At the rev-vdW-DF2 level, In2 S1 Se2 (#160) shows a magnetic moment per atom of 0.00 μB/atom.
According to Boltzmann equation in r²SCAN+rVV10, β-V2O5 (#11) has a direction-averaged lattice contribution to the thermal conductivity at 300 K from Boltzmann transport theory at the r2SCAN level of 6.86 W/m·K. In the lab, V2O5 (Pmmn) shows a thermal conductivity of 4.4 W/(m K) (298 K).
At the r2SCAN level, Ca3 Cu2 P4 Zn2 (#164) (remark: without LO-TO splitting) shows a highest optical phonon frequency at Γ of 322 1/cm.
At the r2SCAN level, Co2 Ga5 V1 (#84) shows a density of 7.11 g/cc, an atomisation energy per atom of 3.67 eV atom⁻¹ and a total DOS at the Fermi energy of 0.571 per eV per atom.
At the r2SCAN level, MnSiB (Fdd2) shows a density of 5.73 g/cc and an atomisation energy per atom of 4.77 eV atom⁻¹.
At the HSE06 multiphonon capture (equal parabolas, linear coupling) plus radiative capture level, Na–S in Al30In6N36 shows a common logarithm of the hole capture coefficient Ch of -8.61 cm³/s.
At the HSE06 level, H3 K1 Mg1 (#148) shows a magnetic moment per atom of 0.00 μB/atom.
According to PET-OMat-S (machine-learned potential), T2-MgAl2C2 (#164) (uniaxial strain ε = +2% along [11-20]) has a volume per atom of 11.7 Å^3/atom. As measured, unstrained MgAl2C2 (P-3m1) has a volume of 11.49 Å³/atom (298 K, diffraction).
At the PET-OMAD-S (machine-learned potential) level, akimotoite (MgSiO3) (R-3) (at 12 GPa) shows a C44 of 127.4 GPa, a Hill-averaged Poisson ratio of 0.261, a vL (polycrystal) of 10.53 km s⁻¹, an isotropic aggregate VS of 5.982 km s⁻¹ and a Debye temperature from elastic constants of 974.7 K. Measurements on MgSiO3 (akimotoite, R-3) at ambient pressure find a Poisson's ratio of 0.24 and a transverse speed of sound of 5.89 km/s. Measurements on MgSiO3 (ilmenite structure, R-3) at ambient pressure find a C44 of 106 GPa (298 K). Measurements on MgSiO3 (ilmenite, R-3) at ambient pressure find a longitudinal speed of sound of 10.1 km/s (298 K, isotropic average from elastic moduli) and a Debye temperature of 943 K (298 K, from elastic constants, from room-temperature elastic moduli).
At the MACE-MPA-0 (machine-learned potential) level, O4 Si1 Ti1 (#216) shows a formation enthalpy of -3.04 eV atom⁻¹.
According to PBE, rock-salt MgSe (Fm-3m) has an electron effective mass m* of 0.29 mₑ.
At the GFN1-xTB (tight binding) level, wurtzite GaN (pressure: 8 GPa) shows a volume per atom of 12.1 Å^3/atom. As measured, GaN (P63mc) at ambient pressure has a volume of 11.52 Å³/atom (diffraction).
According to r²SCAN+rVV10, Cu1 Fe2 S4 Tl1 (#42) has a density of 4.17 g/cc, a formation energy with respect to competing phases of 109 meV per atom and an atomisation energy per atom of 4.02 eV atom⁻¹.
At the PBEsol, on the structure from r²SCAN+rVV10, of the electrons alone, at long wavelengths level, K4Po3 (R-3m) shows a refractive index n (PBEsol) of 2.294 and a PBEsol birefringence of 0.847.
At the r2SCAN level, Na1 P1 Pt1 (#187) shows a formation enthalpy of -0.61 eV atom⁻¹.
At the r2SCAN level, RbNaNb2O6 (R3m) shows a volume per atom of 13.1 Å^3/atom.